compound, space group, experimental value, functional, result
orthorhombic Au2BiLi, "Cmcm, No. 63", -, r2SCAN+rVV10, volume 19.6 Å3/atom
cubic AuLaSnSr, "F-43m, No. 216", -, r2SCAN meta-GGA, imaginary part of the interband dielectric function at 3 eV 6.6; imaginary part of the interband dielectric function at 5 eV 6.1
cubic GdNbO6Ra2, "Fm-3m, No. 225", -, r2SCAN meta-GGA, Nv at 300 K 1.6e+20 cm^-3; separation of the two highest valence bands in the VBM spin channel 0.00 eV; depth of the opposite-spin valence-band top below the VBM 0.11 eV
monoclinic PdPt2Sr8, "C2/m, No. 12", -, r2SCAN meta-GGA, volume 40.0 Å3/atom
triclinic C9H12Br2CuN4O3, "P-1, No. 2", -, r2SCAN+rVV10, hole eff. mass (5° from [1−10]) 8.3 mₑ; hole eff. mass (17° from [110]) 16 mₑ; hole effective mass at 10° from the c* axis 41 mₑ
Ag2Zr(SeO3)2F2, Cmce, "band gap = 3.12 eV (powder, 295 K, diffuse reflectance)", HSE06 hybrid DFT, calculated Eg 3.75 eV
orthorhombic NbSiW, "Pnma, No. 62", -, r2SCAN meta-GGA, electron occupation of the 4d subshell per niobium atom 4.3; centroid of the occupied Nb 4d PDOS (EF = 0) -2.92 eV; electron occupation of the 5d subshell per tungsten atom 5.1; centroid of the occupied W 5d PDOS (EF = 0) -3.27 eV; electron occupation of the 3p subshell per silicon atom 2.8; centroid of the occupied Si 3p PDOS (EF = 0) -4.36 eV
Sr2DyCu2GaO7, Ima2, -, r2SCAN+U, electron occupation of the 4p subshell per gallium atom 0.8; DOS-weighted average of E − E_VBM over occupied Ga 4p states -3.27 eV; electron occupation of the 2p subshell per oxygen atom 5.1; DOS-weighted average of E − E_VBM over occupied O 2p states -2.51 eV